Simulation summary

tetragonal Ni<sub>4</sub>P<sub>2</sub>Sc (P4<sub>2</sub>/mnm); r2SCAN meta-GGA; electrons per atom (filled shells, Sc 3d): 2.0; band centre from the Fermi level (filled shells, Sc 3d): -2.89 eV; electrons per atom (filled shells, Ni 3d): 8.8; band centre from the Fermi level (filled shells, Ni 3d): -2.34 eV; electrons per atom (filled shells, P 3p): 3.9; band centre from the Fermi level (filled shells, P 3p): -5.34 eV
cubic PoYb (Fm-3m); r2SCAN + spin-orbit coupling (remark: The undoped crystal's own electrons and holes change the coefficient by 10 μV/K or more up to 10²¹ per cm³ at 300 K, up to 10²¹ at 600 K and up to 10²¹ at 900 K, and the second set's often at heavier doping and lower temperature too. Those values, of which some even have their sign reversed, hang on the overlap, and on giving electrons and holes the same relaxation time. r2SCAN can close a real gap. HSE06 gives these bands a gap of 0.45 eV; The holes are so heavy that they may hop rather than move in bands, which the calculation assumes); undoped conductivity over relaxation time (300 K): 30 ×10¹⁸ per Ω m s; undoped conductivity over relaxation time (600 K): 63 ×10¹⁸ per Ω m s; undoped conductivity over relaxation time (900 K): 95 ×10¹⁸ per Ω m s
orthorhombic Ga<sub>2</sub>IrZn (Cmcm); r2SCAN meta-GGA; shear modulus: 56.9 GPa; Young's modulus: 150 GPa; Poisson ratio: 0.32; density: 10.9 g/cm³; hydrostatic bulk modulus: 131 GPa; universal anisotropy index: 1.0
zinc-blende CdTe (F-43m); DD-RSH-CAM with spin-orbit coupling; calculated band gap: 1.80 eV; vs experimental value: band gap = 1.44 eV
orthorhombic NbPd (Pmma), lattice parameters set to VPd values; HSE06 hybrid DFT; lowest optical phonon at the zone centre (negative if imaginary): 97.16 cm⁻¹
trigonal Mo<sub>2</sub>S<sub>2</sub>Se<sub>4</sub>W (P3m1), valence-band holes; HSE06 + spin-orbit coupling; Seebeck coefficient at 900 K (doping 1e+18 per cm³): 648 μV/K; Seebeck coefficient at 900 K (doping 1e+19 per cm³): 479 μV/K; Seebeck coefficient at 900 K (doping 1e+20 per cm³): 286 μV/K; Seebeck coefficient at 900 K (doping 1e+21 per cm³): 119 μV/K
monoclinic Cs<sub>2</sub>Er<sub>2</sub>NpSe<sub>6</sub> (C2/m); HSE06 hybrid DFT (remark: 4f levels left out); calculated band gap: 2.43 eV
hexagonal O<sub>4</sub>PTl<sub>3</sub> (13-40) (P6<sub>3</sub>), a half-occupied layer of Tl<sub>2</sub>O<sub>2</sub> termination above 2 Tl, PO, 2 O, a half-occupied layer of Tl<sub>2</sub>O<sub>2</sub> and 2 Tl, from the bulk band edges; HSE06 hybrid DFT; surface ionization energy: 5.48 eV